Computed values

## rock-salt KBr (Fm-3m)
GGA-PBEsol results
coefficient of linear expansion at 300 K averaged over the three principal axes: 39.66 ×10⁻⁶ K⁻¹
Grüneisen constant γ at 300 K: 1.596
heat capacity at 300 K under constant pressure: 51.84 J/(mol K)
entropy at 298.15 K: 96.28 J/(mol K)
expt.: linear thermal expansion coefficient = 40.5 10⁻⁶/K, Grüneisen parameter = 1.47 (high-temperature harmonic limit, corrected to fixed volume, thermal expansion and bulk modulus), heat capacity = 52.3 J/(mol K) (298 K), standard entropy = 96.41 J/(mol K) (B1, 298 K)

## hcp Sc
GGA-PBEsol results
lowest optical-branch frequency at the BZ center (negative for an imaginary mode): 135.6 cm-1
coefficient of linear expansion at 300 K averaged over the three principal axes: 8.889 ×10⁻⁶ K⁻¹
Grüneisen constant γ at 300 K: 0.872
heat capacity at 300 K under constant pressure: 25.10 J/(mol K)
entropy at 298.15 K: 34.02 J/(mol K)
expt.: linear thermal expansion coefficient = 10 10⁻⁶/K, Grüneisen parameter = 1.16 (hcp (α), 298 K), heat capacity = 6.09 cal/(mol K) (close-packed hexagonal), standard entropy = 34.644 J/(mol K) (α, 298 K)

## CsK3AuSb (Cmcm), element: Cs
a learned potential, harmonic, on a structure that the potential relaxed and DFT didn't results
edge ratio ν_high/ν_low of the lowest-lying vibrational band gap predicted by an ML potential (1 for a gapless spectrum): 1
zero-point energy from a machine-learned potential: 14.1 meV per atom
vibrational entropy at 298 K from a machine-learning potential: 323.4 J/(mol K)
average vibrational frequency of Cs from a machine-learning potential: 50 cm-1
√⟨u²⟩ per Cartesian direction for Cs at T = 298 K (machine-learned force field): 0.190 angstrom

## BaSnS2 (P21/c)
PBEsol, quasi-harmonic to first order, at constant pressure, with the electrons' part, if any results
Cp at 300 K (PBEsol): 96.4 J/(mol K)

## K4P3 (Cmcm)
PBEsol, quasi-harmonic to first order, at constant pressure, with the electrons' part, if any results
Cp at 300 K (PBEsol): 170.1 J/(mol K)

## ScAl(BO3)2 (R-3)
PET-MAD, quasi-harmonic to first order, at constant pressure (on a structure that the potential relaxed and DFT didn't) results
molar heat capacity Cp at 300 K using a machine-learning force field: 151 J/(mol K)

## Ba2ScSbO6 (Fm-3m), element: Sb
PBEsol, harmonic results
ω_upper/ω_lower for the first phonon band gap (PBEsol, 1 if none): 1.13
ZPE (PBEsol): 56.2 meV per atom
S_vib (298 K, PBEsol): 230 J/(mol K)
mean vibration frequency ⟨ω⟩ of antimony atoms with the PBEsol functional: 241 cm-1
PBEsol average force constant of antimony: 540 N/m
1D u_rms (Sb, 0 K, PBEsol): 0.0273 angstrom

## D03 Ni3Sn, double counting: fixed, kelvin: 600
PBEsol+DMFT at 600 K with a fixed double counting, paramagnetic results
Eg (DMFT, paramagnetic): 0.0 eV
DMFT mass renormalization: 1.5
Sommerfeld coefficient γ per formula unit from DMFT: 8.8 mJ/(mol K²)
max. long-lived local moment mz (DMFT, PM phase): 0.2 μ_B
max. local √⟨m_z²⟩ (DMFT): 1.00 μ_B
expt.: Ni3Sn (P63/mmc): band gap = 0 eV (a metal, no gap), Sommerfeld coefficient = 9 mJ/(mol K²) (from the heat capacity, on a polycrystal)

## Zr6RuSn2 (P-62m)
PBEsol, harmonic, at constant volume results
constant-volume heat capacity at 298 K (PBEsol, harmonic approximation): 215.1 J/(mol K)

## B2 TiRu (Pm-3m), at 3 GPa
GGA-PBEsol results
coefficient of linear expansion at 300 K averaged over the three principal axes: 5.969 ×10⁻⁶ K⁻¹
Grüneisen constant γ at 300 K: 1.634
heat capacity at 300 K under constant pressure: 45.92 J/(mol K)
entropy at 298.15 K: 51.40 J/(mol K)

## ZrIrSb (F-43m)
PET-OMAD, quasi-harmonic to first order, at constant pressure (on a structure that the potential relaxed and DFT didn't) results
molar heat capacity Cp at 300 K using a machine-learning force field: 72.3 J/(mol K)

## B2 ScCu
GGA-PBEsol results
coefficient of linear expansion at 300 K averaged over the three principal axes: 13.21 ×10⁻⁶ K⁻¹
Grüneisen constant γ at 300 K: 1.609
heat capacity at 300 K under constant pressure: 49.52 J/(mol K)
entropy at 298.15 K: 74.06 J/(mol K)

## TlCu3S2 (P-3m1), element: Tl
r2SCAN, harmonic results
ratio of upper to lower edge energy of the lowest-energy phonon gap with the r2SCAN meta-GGA (taken as 1 if gapless): 1.42
DFT-r2SCAN zero point energy: 29.9 meV per atom
S_vib(298 K, r2SCAN): 248.4 J/(mol K)
average vibrational frequency of Tl (r2SCAN): 35 cm-1
Tl-sublattice mean force constant at the r2SCAN level: 16 N/m
square root of the one-axis MSD of thallium atoms at 0 K calculated with the r²SCAN functional: 0.051 angstrom
expt.: TlCu3S2 (C2/m): standard entropy = 251.8 J/(mol K) (298 K, EMF)

## ZrTa4H5 (I-4m2), element: H
a learned potential, harmonic, on a structure that the potential relaxed and DFT didn't results
edge ratio ν_high/ν_low of the lowest-lying vibrational band gap predicted by an ML potential (1 for a gapless spectrum): 4.59
zero-point energy from a machine-learned potential: 132.5 meV per atom
vibrational entropy at 298 K from a machine-learning potential: 182 J/(mol K)
average vibrational frequency of H from a machine-learning potential: 1276 cm-1
√⟨u²⟩ per Cartesian direction for H at T = 298 K (machine-learned force field): 0.126 angstrom

## CaCdC2O6 (R-3)
PET-OMAD-S (machine-learned potential) results
coefficient of linear expansion at 300 K averaged over the three principal axes: 6.263 ×10⁻⁶ K⁻¹
Grüneisen constant γ at 300 K: 0.690
heat capacity at 300 K under constant pressure: 162.7 J/(mol K)
entropy at 298.15 K: 189.5 J/(mol K)

## PtSe2 (Fd-3m)
PBEsol, harmonic results
ω_upper/ω_lower for the first phonon band gap (PBEsol, 1 if none): 1.04
ZPE (PBEsol): 30.4 meV per atom
S_vib (298 K, PBEsol): 103.2 J/(mol K)

## rock salt ScAs (Fm-3m), P = 5 GPa
GGA-PBEsol results
coefficient of linear expansion at 300 K averaged over the three principal axes: 8.350 ×10⁻⁶ K⁻¹
Grüneisen constant γ at 300 K: 1.396
heat capacity at 300 K under constant pressure: 46.46 J/(mol K)
entropy at 298.15 K: 56.08 J/(mol K)

## LiTlPo (Pnma)
PBEsol, harmonic results
ω_upper/ω_lower for the first phonon band gap (PBEsol, 1 if none): 2.99
ZPE (PBEsol): 21.7 meV per atom
S_vib (298 K, PBEsol): 150.6 J/(mol K)

## NaB3O5 (Cc)
PBEsol, quasi-harmonic to first order, at constant pressure results
Cp at 300 K (PBEsol): 124.2 J/(mol K)
expt.: NaB3O5 (phase not stated): heat capacity = 121.83 J/(mol K) (298.15 K)

## ScAl2N3 (I-4m2)
GGA-PBEsol results
lowest optical-branch frequency at the BZ center (negative for an imaginary mode): 206.8 cm-1
orientationally averaged electronic relative permittivity εr,∞: 5.564
coefficient of linear expansion at 300 K averaged over the three principal axes: 3.247 ×10⁻⁶ K⁻¹
Grüneisen constant γ at 300 K: 0.738
heat capacity at 300 K under constant pressure: 100.14 J/(mol K)
entropy at 298.15 K: 75.96 J/(mol K)

## Cs2LaNpO6 (Fm-3m)
r2SCAN, harmonic results
ratio of upper to lower edge energy of the lowest-energy phonon gap with the r2SCAN meta-GGA (taken as 1 if gapless): 1.21
DFT-r2SCAN zero point energy: 44.3 meV per atom
S_vib(298 K, r2SCAN): 292 J/(mol K)
r²SCAN-calculated harmonic lattice heat capacity Cv at 298 K: 217 J/(mol K)
octahedral rotation mode frequency (r2SCAN, negative means imaginary): 146 cm-1

## BiTeO3F (P21)
a learned potential, harmonic, on a structure that the potential relaxed and DFT didn't results
zero-point energy from a machine-learned potential: 54.5 meV per atom
vibrational entropy at 298 K from a machine-learning potential: 160.2 J/(mol K)

## rock salt SrS
GGA-PBEsol results
coefficient of linear expansion at 300 K averaged over the three principal axes: 13.37 ×10⁻⁶ K⁻¹
Grüneisen constant γ at 300 K: 1.449
heat capacity at 300 K under constant pressure: 48.10 J/(mol K)
entropy at 298.15 K: 67.92 J/(mol K)
expt.: linear thermal expansion coefficient = 14 10⁻⁶/K (rock salt, 298 K), heat capacity = 48.6 J/(mol K) (cubic), standard entropy = 16.3 cal/(mol K) (298.15 K, low-temperature calorimetry)

## HfSiO4 (I41/amd), P = 12 GPa
PET-OMAD-S (machine-learned potential) results
lowest optical-branch frequency at the BZ center (negative for an imaginary mode): 96.66 cm-1
coefficient of linear expansion at 300 K averaged over the three principal axes: 1.868 ×10⁻⁶ K⁻¹
Grüneisen constant γ at 300 K: 0.585
heat capacity at 300 K under constant pressure: 98.88 J/(mol K)
entropy at 298.15 K: 89.16 J/(mol K)
expt.: HfSiO4 (I41/amd) at ambient pressure: linear thermal expansion coefficient = 2.77 10⁻⁶/K (polycrystal, 298 K, high-temperature XRD)

## Zr2Cu (I4/mmm)
r2SCAN, harmonic results
ratio of upper to lower edge energy of the lowest-energy phonon gap with the r2SCAN meta-GGA (taken as 1 if gapless): 1
DFT-r2SCAN zero point energy: 25.1 meV per atom
S_vib(298 K, r2SCAN): 114.6 J/(mol K)

## ordered Zn0.25Cd0.75Se (Cm)
PET-OMAD-S (machine-learned potential) results
coefficient of linear expansion at 300 K averaged over the three principal axes: 4.206 ×10⁻⁶ K⁻¹
Grüneisen constant γ at 300 K: 0.448
heat capacity at 300 K under constant pressure: 48.08 J/(mol K)
entropy at 298.15 K: 84.10 J/(mol K)

## MoP (P-6m2), at 6 GPa
GGA-PBEsol results
entropy at 298.15 K: 39.52 J/(mol K)

## defect chalcopyrite CdGa2S4 (I-4)
GGA-PBEsol results
lowest optical-branch frequency at the BZ center (negative for an imaginary mode): 81.34 cm-1
coefficient of linear expansion at 300 K averaged over the three principal axes: 7.846 ×10⁻⁶ K⁻¹
Grüneisen constant γ at 300 K: 0.576
heat capacity at 300 K under constant pressure: 157.85 J/(mol K)
entropy at 298.15 K: 213.43 J/(mol K)
expt.: heat capacity = 162 J/(mol K) (300 K), standard entropy = 226.1 J/(mol K) (298 K, heat capacity integration)

## AgCaBr3 (P-6c2), temperature: 300
PET-OMAD, anharmonic (SCPH), at 300 K (on a structure that the potential relaxed and DFT didn't) results
SCPH atomic volume at 300 K using a machine learning interatomic potential: 29.37 A^3/atom
S_vib (300 K, SCPH, MLIP): 238.0 J/(mol K)

## Eu3MgSi2O8 (C2/c)
a learned potential, quasi-harmonic to first order, at constant pressure, on a structure that the potential relaxed and DFT didn't results
molar heat capacity Cp at 300 K using a machine-learning force field: 262 J/(mol K)

## Li4BaAl (P-3m1), element: Ba
PBEsol, harmonic results
ω_upper/ω_lower for the first phonon band gap (PBEsol, 1 if none): 1
ZPE (PBEsol): 40.9 meV per atom
S_vib (298 K, PBEsol): 182.4 J/(mol K)
mean vibration frequency ⟨ω⟩ of barium atoms with the PBEsol functional: 48 cm-1
PBEsol average force constant of barium: 22 N/m

## AuGaO2 (P63/mmc)
GGA-PBEsol results
entropy at 298.15 K: 93.52 J/(mol K)